a hybrid's calculation of manganese's light (HSE06 ΔSCF on r2SCAN+U's structure, scaled to measurement) run on orthorhombic ordered Mg0.2Zn0.8S (Pmn2_1), ion: Mn2+ finished: photon energy of Mn(II) emission = 1.8 eV
a hybrid's calculation of manganese's light (HSE06 ΔSCF on r2SCAN+U's structure, scaled to measurement) run on monoclinic Ge3Mg2O8 (C2/m) finished: photon energy of Mn(II) emission = 1.78 eV
a hybrid's calculation of manganese's light (HSE06 ΔSCF on r2SCAN+U's structure, scaled to measurement) run on trigonal B18BeMg11O39 (P3m1) finished: photon energy of Mn(II) emission = 2.27 eV
a hybrid's calculation of manganese's light (HSE06 ΔSCF on r2SCAN+U's structure, scaled to measurement) run on alpha-AlCaF5 finished: photon energy of Mn(II) emission = 2.44 eV
a hybrid's calculation of manganese's light (HSE06 ΔSCF on r2SCAN+U's structure, scaled to measurement) run on defect stannite Ga2S4Zn finished: photon energy of Mn(II) emission = 1.95 eV
a hybrid's calculation of manganese's light (HSE06 ΔSCF on r2SCAN+U's structure, scaled to measurement) run on orthorhombic CaF6Sr2 (Immm) finished: photon energy of Mn(II) emission = 2.417 eV
a hybrid's calculation of manganese's light (HSE06 ΔSCF on r2SCAN+U's structure, scaled to measurement) run on Mg3NF3 (Pm-3m) finished: photon energy of Mn(II) emission = 1.793 eV
a hybrid's calculation of manganese's light (HSE06 ΔSCF on r2SCAN+U's structure, scaled to measurement) run on Cd4B6O13 (I-43m) finished: photon energy of Mn(II) emission = 2.27 eV
a hybrid's calculation of manganese's light (HSE06 ΔSCF on r2SCAN+U's structure, scaled to measurement) run on tetragonal Ga2GeMgN4 (I-42m) finished: photon energy of Mn(II) emission = 2.014 eV
a hybrid's calculation of manganese's light (HSE06 ΔSCF on r2SCAN+U's structure, scaled to measurement) run on tetragonal ordered Mg0.25Cd0.25Zn0.5Se (I-42m) finished: photon energy of Mn(II) emission = 2.169 eV
a hybrid's calculation of manganese's light (HSE06 ΔSCF on r2SCAN+U's structure, scaled to measurement) run on orthorhombic AlBMgO4 (Pnma) finished: photon energy of Mn(II) emission = 1.65 eV
a hybrid's calculation of manganese's light (HSE06 ΔSCF on r2SCAN+U's structure, scaled to measurement) run on Ba2MgTeO6 (Fm-3m), ion: Mn2+ finished: photon energy of Mn(II) emission = 2.171 eV